We ran r²SCAN on CuPtNi2 (space group I-4m2, #119) and found that its volume per atom is 12.1 Å^3/atom. When Zn2AgCl5 (space group Cmcm, #63) is calculated with r2SCAN+rVV10, the volume per atom is 25.7 Å^3/atom. When Ga4Au3K (space group P4/mmm, #123) is calculated with r²SCAN, the volume per atom is 21.2 Å^3/atom. We ran r²SCAN on Ru4Ir5 (space group R-3m) and found that its volume per atom is 13.9 Å^3/atom. When Mn2Pt3Co4 (space group C2/m, #12) (-3.6% (001) biaxial strain) is calculated with PET-OMat-S (machine-learned potential), the volume per atom is 12.6 Å^3/atom. We ran PBEsol on Mn2NbC2 (space group P-3, #147) and found that its volume per atom is 9.9 Å^3/atom. We ran HSE06 on Ga2Ir (space group P-62m, #189) and found that its volume per atom is 14.8 Å^3/atom. Measurements on Ga2Ir (Cmcm) find a volume of 15.32 Å³/atom (diffraction). When Cu2LaAsP (space group Cmmm, #65) is calculated with r²SCAN, the volume per atom is 17.9 Å^3/atom. When CuAu5Ag4 (space group P2/m, #10) is calculated with PET-OMat-S (machine-learned potential), the volume per atom is 17.3 Å^3/atom. When FeRu2V5 (space group I4/mmm, #139) (+1% [001] uniaxial strain) is calculated with MACE-MPA-0 (machine-learned potential), the volume per atom is 13.1 Å^3/atom. We ran optB88-vdW on Ta5Ge3 (space group I4/mcm, #140) and found that its volume per atom is 16.7 Å^3/atom. We ran MS2 on In5RhCe (space group P4/mmm, #123) and found that its volume per atom is 23.1 Å^3/atom. When P4ON6 (space group Pnnm) is calculated with HSE06, the volume per atom is 13.0 Å^3/atom. We ran r2SCAN+rVV10 on Nb3Bi2Te5 (space group P1, #1) and found that its volume per atom is 29.6 Å^3/atom. We ran Stillinger-Weber (force field) on Hg2CdS2Se (space group R3m, #160) and found that its volume per atom is 25.9 Å^3/atom. When Al3Cu3Ru (space group R3m, #160) is calculated with PBEsol, the volume per atom is 13.3 Å^3/atom. When AlInTe2 (space group R-3m, #166) is calculated with LDA, the volume per atom is 26.2 Å^3/atom. When Sn2Ni2NbSc (space group R3m, #160) is calculated with r²SCAN, the volume per atom is 18.2 Å^3/atom. We ran r²SCAN on Ga12PdGd4 (space group Im-3m, #229) and found that its volume per atom is 18.8 Å^3/atom. We ran r2SCAN+rVV10 on C9H12ClN (space group P-1) and found that its volume per atom is 9.5 Å^3/atom. Experimentally, C9H12ClN (P-1) has a volume of 9.92 Å³/atom (173 K, diffraction). We ran r2SCANh on Nb8InLi3O22 (space group P1, #1) and found that its volume per atom is 12.2 Å^3/atom. When Ba4(CN2)N2 (space group Pnma) is calculated with r²SCAN, the volume per atom is 22.0 Å^3/atom. When stannite-type SnCdCu2Te4 (+0.8% [001] uniaxial strain) is calculated with LDA, the volume per atom is 28.3 Å^3/atom. We ran r²SCAN on SnGaZnSb3 (space group Imm2, #44) and found that its volume per atom is 30.7 Å^3/atom.